r²SCAN run on hexagonal Ti6BTe2 (P-62m, No. 189) finished: avg. Im ε_inter for λ from 800 to 2500 nm = 40
r²SCAN run on monoclinic AcAg2O4 (C2/c, No. 15) finished: m*_h,b = 11 m_e, hole eff. mass (15° from bc-plane normal) = 13 m_e, hole eff. mass (15° from c) = 28 m_e
r²SCAN run on monoclinic Nb4Fe5Ge3 (C2/m, No. 12) finished: magnetic moment per atom = 0.0 μ_B/atom
r2SCAN shifted to the HSE06 gap run on KSr2OsO5 (Immm) finished: calculated optical absorption onset relative to E_g = 0.08 eV, direct absorption onset at α = 10 μm⁻¹ = 2.77 eV, α at 589 nm (direct transitions only) = 0.00 per μm, ideal PCE at 0.5 μm absorber thickness (direct transitions only) = 8.4 %
r²SCAN run on LaPd6Sn4 (P-6m2), 119Sn Mössbauer spectrum finished: site-averaged isomer shift δ_IS (CaSnO3 or SnO2 reference) = 1.73 mm/s
r2SCAN+rVV10 run on fcc aluminum(100)/B2 TiTc(110) stack, fit 4 finished: interfacial work of separation = 4.03 J m-2, shortest interfacial contact distance = 2.49 Å, work function difference (Al minus TiTc) = -0.235 eV
r²SCAN run on hexagonal BaAuIn (P-62m, No. 189) finished: N(E_F) = 0.62 per eV per atom
r2SCAN+U run on Na3NpBr6 (P21/c) finished: V/N = 31 Å^3/atom
r2SCAN with HSE06 band edges run on orthorhombic magnesium metaniobate (Pbcn, No. 60), Al_Mg center, in the growth limit that most favours this defect (remark: further charges may be stable) finished: defect formation energy at the valence band maximum (q = +1) = -3.84 eV, defect formation energy at the valence band maximum (q = 0) = 0.45 eV
r2SCAN+U run on orthorhombic MgCrO3 (Pnma, No. 62) finished: Cr magnetic moment = 1.79 μB
r2SCAN+rVV10 run on rhombohedral LiIn2PuBr6 (R-3, No. 148) finished: splitting between the top valence band and the next same-spin band = 0.16 eV, E_VBM − E_VBM(opposite spin) = 0.74 eV
EAM (force field) run on trigonal TiTa3Co7Cu (P3m1, No. 156) finished: single-crystal elastic constant C44 = 48.91 GPa, ν_VRH = 0.346, longitudinal wave speed c_L in a polycrystal = 4.812 km s⁻¹, polycrystalline transverse sound velocity = 2.334 km s⁻¹, elastic Debye temperature θ_D = 331.6 K
r²SCAN run on trigonal Sc3AgZn8 (P3m1, No. 156) finished: real part of the dielectric function at 633 nm = -9.1, ε_2 at 633 nm = 18
r2SCAN + spin-orbit coupling run on LiP (P21/c), electrons (remark: The undoped crystal's own electrons and holes change the coefficient by 10 μV/K or more up to 10¹⁸ per cm³ at 900 K, and the second set's often at heavier doping and lower temperature too. Those values hang on the gap, and on giving electrons and holes the same relaxation time. r2SCAN usually makes a gap too narrow. HSE06 gives these bands a gap of 1.49 eV) finished: max. power factor/τ (Seebeck magnitude ≥ 100 μV/K, T = 300 K) = 3.7 ×10¹⁰ W/(m K² s), max. power factor/τ (Seebeck magnitude ≥ 100 μV/K, T = 600 K) = 21 ×10¹⁰ W/(m K² s)
HSE06 run on orthorhombic distrontium titanate (Pbam, No. 55) finished: calculated minimum direct band gap = 4.33 eV, calculated energy gap including spin-orbit interaction = 4.32 eV, density = 4.97 g/cm^3, E_compound − E_competing phases = 149 meV atom⁻¹ [observed: Sr2TiO4 (I4/mmm): band gap 3.52 eV (powder, 295 K, diffuse reflectance), density 4.7 g/cm³]
r²SCAN run on orthorhombic BaMg2Al (Cmcm, No. 63) finished: bulk resistivity times mean free path along the axis where the product is largest = 29.5 ×10⁻¹⁶ Ω m²
r2SCAN+rVV10 run on BaTbAgTe3 (Cmcm) finished: rms displacement of Ag along the a axis at 298 K = 0.144 Å, square root of the b-axis mean-square displacement of Ag at 298 K = 0.136 Å, rms displacement of Ag along c at 298 K = 0.135 Å, rms displacement of Ba along the a axis at 298 K = 0.100 Å, square root of the b-axis mean-square displacement of Ba at 298 K = 0.122 Å, rms displacement of Ba along c at 298 K = 0.141 Å
r²SCAN run on tetragonal Sc3Rh5B2 (P4/mbm, No. 127) finished: N(E_F) = 0.36 per eV per atom
r²SCAN run on BiCuMg30O32 (P4/mmm) finished: hull distance = 70 meV atom⁻¹, E_coh per atom = 5.10 eV/atom, density = 4.07 g/cm^3, DFT+SOC formation energy = -2.773 eV/atom
r²SCAN run on rhombohedral CaSc2ZrO6 (R3, No. 146) finished: elastic constant C11 = 299 GPa, elastic constant C12 = 145 GPa, elastic constant C13 = 97.5 GPa, elastic constant C33 = 220 GPa, elastic constant C44 = 74.6 GPa, elastic constant C14 = 9.9 GPa
r²SCAN run on Pd6PtAu5 (Immm) finished: Pd 4d contribution to N(E_F) in states per eV per Pd atom = 1.15, Pt 5d contribution to N(E_F) in states per eV per Pt atom = 1.81, Au 5d contribution to N(E_F) in states per eV per Au atom = 0.22
r²SCAN run on tetragonal Sr2PtAl7 (P-4m2, No. 115) finished: Poisson's ratio (μ) = 0.31, density = 4.38 g/cm^3, bulk modulus (K) = 67.3 GPa
r2SCAN+rVV10 run on orthorhombic potassium calcium trichloride (Cmcm, No. 63) finished: number of electrons in occupied 3p states per K atom = 6.0, barycentre of the filled part of the K 3p band referenced to the valence band edge E_v = -11.01 eV, number of electrons in occupied 3p states per Cl atom = 5.8, barycentre of the filled part of the Cl 3p band referenced to the valence band edge E_v = -0.98 eV
RPA+ on r2SCAN's orbitals run on aluminum(III) oxide, diffusion of oxygen-site carbon via oxygen vacancies, corundum, doubly negative (remark: At the highest saddle the closed shell isn't the lowest electronic state; this method missed its lab check) finished: three-dimensional diffusion barrier = 5.09 eV
r²SCAN run on Ag2CuZnF6 (P21/c) finished: hole effective mass perpendicular to the ab plane = 2.0 m_e, hole effective mass along a = 10 m_e, m*_h,b = 11 m_e
r2SCAN + spin-orbit coupling run on cubic CaPd3Ti4O12 (Im-3, No. 204), hole-type charge carriers (remark: The undoped crystal's own electrons and holes change the coefficient by 10 μV/K or more up to 10¹⁹ per cm³ at 600 K and up to 10²⁰ at 900 K, and the second set's often at heavier doping and lower temperature too. Those values, of which some even have their sign reversed, hang on the gap, and on giving electrons and holes the same relaxation time. r2SCAN usually makes a gap too narrow. HSE06 gives these bands a gap of 2.12 eV; The holes are so heavy that they may hop rather than move in bands, which the calculation assumes) finished: Seebeck coefficient at 900 K and a carrier concentration of 1e+18 cm⁻³ = -393 μV K⁻¹, Seebeck coefficient at 900 K and a carrier concentration of 1e+19 cm⁻³ = -288 μV K⁻¹, Seebeck coefficient at 900 K and a carrier concentration of 1e+20 cm⁻³ = 352 μV K⁻¹, Seebeck coefficient at 900 K and a carrier concentration of 1e+21 cm⁻³ = 264 μV K⁻¹
r²SCAN run on tetragonal Ti3NbPd2 (P4/mmm, No. 123) finished: intraband plasma frequency = 4.33 eV, Fermi-surface rms average of v_F = 3.14 ×10⁵ m/s, ρ_0 × λ = 8.73 ×10⁻¹⁶ Ω m², smallest principal plasma frequency = 3.56 eV, max. plasma freq. = 4.67 eV, figure of merit ρλ along the optimal transport axis = 7.34 ×10⁻¹⁶ Ω m²
r²SCAN run on TiVPt6 (P4/mmm) (remark: metallic, and in good metals electrons carry most of the heat) finished: ratio of bulk to shear moduli (K/G) = 2.20, longitudinal wave velocity = 4.81 km s⁻¹, v_t = 2.56 km s⁻¹, mean sound speed = 2.86 km s⁻¹, Debye temperature = 345 K, minimum lattice thermal conductivity = 0.91 W m-1 K-1
r2SCAN+rVV10 run on Cs2PdI6 (Fm-3m) finished: CIELAB lightness = 36, a* (CIELAB colour) = 12, b* = -21, C* = 24
rev-vdW-DF2 run on Ga2Se2S (Imm2) finished: heat of formation = -0.6 eV/atom
r²SCAN run on monoclinic indium orthovanadate (P2/c, No. 13), at the lattice parameters of InTaO4 finished: mean NN distance = 1.856 Å, average of the 6 shortest interatomic distances from the V site = 1.946 Å
r2SCAN+rVV10 run on rhombohedral LaYBiTe (R3m, No. 160) finished: bandwidth of hyperbolic dispersion = 0.00 eV, avg. Im ε_inter for λ from 800 to 2500 nm = 1.3